Calculations on Mn2FeGe (F-43m) with r2SCAN yield a V/N of 13 Å3/atom.
Calculations on Ca₄N₂HI (R3̄m, rhombohedral) with PET-OMat-S (machine-learned potential) yield a V/N of 20 Å3/atom.
Calculations on Sn₂CoBr₆ (C2/c, monoclinic) with r2SCAN+U+rVV10 yield a V/N of 33 Å3/atom.
In experiments on MnPtSn (F-43m), the volume is 20.48 Å³/atom (diffraction). With PBEsol, we obtain for half-Heusler MnPtSn (F-43m) a V/N of 19 Å3/atom.
Calculations on TlSbF6 (R-3) with HSE06 yield a V/N of 18 Å3/atom.
Experimentally, Ni3Nb (Pmmn) has a volume of 12.44 Å³/atom (diffraction). Calculations on delta-Ni₃Nb with optB86b-vdW yield a V/N of 12 Å3/atom.
With r2SCAN, we obtain for BAl₄AsSb₄ (R3m, rhombohedral) a V/N of 26 Å3/atom.
With r2SCAN+U, we obtain for Ta₂TiCoO₈ (C2/m, monoclinic) a V/N of 11 Å3/atom.
Calculations on TaZnO₃F (P1̄, triclinic) with r2SCAN yield a V/N of 13 Å3/atom.
Calculations on Mo₂Dy₅O₁₂ (C2/m, monoclinic) with r2SCAN yield a V/N of 13 Å3/atom.
With r2SCAN, we obtain for BaIn2 (Imma) a V/N of 33 Å3/atom.
With r2SCAN, we obtain for Ir₂RuSr₆O₁₂ (C2/m, monoclinic) a V/N of 14 Å3/atom.